Computed values

At the r2SCAN+rVV10 level, Cu$_{2}$Ge$_{2}$Te$_{3}$ (space group Cm) shows a volume of 25.9 Å³ per atom.
At the SevenNet-l3i5 (machine-learned potential) level, BaNPt (space group P4$_{2}$/mmc) shows a volume of 20.9 Å³ per atom.
At the DFT (PBEsol) level, InPSc$_{2}$ (space group C2/m) shows a volume of 21.2 Å³ per atom.
At the SCAN level, Na2SrSiO4 (space group I-42m) shows a volume of 13.0 Å³ per atom.
At the PET-OMat-S (machine-learned potential) level, ScRhPtIn (space group I-4m2) shows a volume of 17.2 Å³ per atom.
According to MACE-MPA-0+D3(BJ) (machine-learned potential), Ga2TeS (space group P-3m1) has a volume of 25.8 Å³ per atom.
At the r2SCAN meta-GGA level, Al$_{5}$BiN$_{2}$P$_{2}$ (space group I$\bar{4}$m2) shows a volume of 17.4 Å³ per atom.
According to r2SCAN meta-GGA, Ni$_{4}$Si$_{3}$Ti (space group Cmm2) has a volume of 11.7 Å³ per atom.
At the DFT (PBEsol) level, Ag$_{2}$CdTe$_{4}$Th (space group P2/m) shows a volume of 27.8 Å³ per atom.
According to r2SCAN meta-GGA, Mg2Ir3PtGe4 (space group P-4m2) has a volume of 17.0 Å³ per atom.
At the DFT (PBEsol) level, RuCo3Ni (space group Imm2) shows a volume of 11.0 Å³ per atom.
According to r2SCAN meta-GGA, CdNi$_{4}$Sc (space group F$\bar{4}$3m) ([001] axis strained uniaxially by -1%) has a volume of 13.1 Å³ per atom.
According to r2SCAN meta-GGA, At$_{2}$FrO$_{6}$Rb (space group Pm) has a volume of 19.1 Å³ per atom.
According to DFT (PBEsol), AlFe$_{2}$Pt$_{3}$ (space group Cmmm) has a volume of 13.7 Å³ per atom.
At the MACE-MPA-0 (machine-learned potential) level, B$_{4}$HfMo (space group Immm) shows a volume of 9.4 Å³ per atom.
According to r2SCAN+rVV10, BiGa$_{3}$InKNa$_{3}$Sb$_{15}$ (space group Pm) has a volume of 31.4 Å³ per atom.
At the r2SCAN+D3(BJ) level, BiIZn (space group Cmcm) shows a volume of 35.8 Å³ per atom.
According to SevenNet-l3i5 (machine-learned potential), Ag$_{5}$Sc (space group Amm2) has a volume of 18.4 Å³ per atom.
At the optB88-vdW level, GaY (space group Cmcm) shows a volume of 23.9 Å³ per atom. Experimentally, it has a volume of 23.79 Å³/atom (diffraction).
At the r2SCAN meta-GGA level, ordered Zr$_{0.75}$Hf$_{0.25}$O$_{2}$ (space group Pmm2) shows a volume of 11.2 Å³ per atom.
At the SCAN+rVV10 level, HfCoGe2Si2 (space group R3m) shows a volume of 15.7 Å³ per atom.
According to DFT-LDA, AsCu$_{4}$P$_{3}$Ra$_{2}$ (space group Amm2) has a volume of 19.2 Å³ per atom.
At the r2SCAN+U level, RbK2CeI6 (space group R3) shows a volume of 51.2 Å³ per atom.
According to r2SCAN meta-GGA, CuTa$_{3}$ (space group Cmmm) has a volume of 16.5 Å³ per atom.